First-principles data

Task: estimate the DFT-HSE06 result for SrCdSn₂O₆ (space group C2/m, #12).
Answer: theoretical band gap Eg 3.7 eV

Task: estimate the GW (G0W0@PBE) result for antifluorite lithium telluride (space group Fm-3m, #225) (under 3 GPa).
Answer: theoretical band gap Eg 3.5 eV

Measurements on TlBiS2 (R-3m) at ambient pressure find a band gap of 0.4 eV.
Q: What does LAK give for thallium bismuth sulfide (space group R-3m, #166) (under 6 GPa)?
A: The theoretical band gap Eg is 0.9 eV.

Q: What does DFT-r2SCAN give for LuSBr (space group P2₁/c, #14)?
A: The theoretical band gap Eg is 3.1 eV.

In the lab, PdS2 (Pbca) shows a band gap of 0.7 eV.
Task: estimate the DFT-HSE06 result for orthorhombic palladium disulfide.
Answer: theoretical band gap Eg 1.2 eV

When C (Fd-3m) is measured, the band gap is 5.45 eV (diamond, undoped).
Task: estimate the non-SCC DFTB+LJ (tight binding) result for C (space group Fd-3m).
Answer: theoretical band gap Eg 7.7 eV

Q: What does DFT (LDA) give for lucabindiite (KAs₄O₆Cl)?
A: The theoretical band gap Eg is 3.2 eV.

Q: What does DFT-HSE06 give for rubidium cadmium bromide (space group Pnma, #62)?
A: The theoretical band gap Eg is 4.1 eV.

Task: estimate the DFT-PBE result for GaBPSb (space group P3m1) (+4.5% biaxial strain in the (0001) plane, other dimensions held).
Answer: theoretical band gap Eg 0.3 eV

Q: What does DFT-r2SCAN give for ordered Mg₀.₅Cd₀.₅S (space group R3m, #160)?
A: The theoretical band gap Eg is 2.5 eV.

Q: What does r²SCAN+U give for LiCoFeF₆ (space group P321, #150)?
A: The theoretical band gap Eg is 2.3 eV.

Task: estimate the DFT-HSE06 result for Cs₂Cu₂TiSe₄ (space group P4₂/mcm, #132).
Answer: theoretical band gap Eg 2.2 eV

Task: estimate the r²SCAN+U+rVV10 result for ordered W₀.₅Mo₀.₅Cl₃ (space group P312, #149).
Answer: theoretical band gap Eg 3.4 eV

Q: What does DFT-r2SCAN give for LaOs₂O₆ (space group P2₁/m, #11)?
A: The theoretical band gap Eg is 0.0 eV.

Q: What does DFT-PBEsol give for PtAgCu2 (space group I-4m2)?
A: The theoretical band gap Eg is 0.0 eV.

As measured, BAs (zincblende, F-43m) at ambient pressure has a band gap of 1.82 eV.
Task: estimate the GW (G0W0@PBEsol) result for cubic boron arsenide (under 12 GPa).
Answer: theoretical band gap Eg 1.7 eV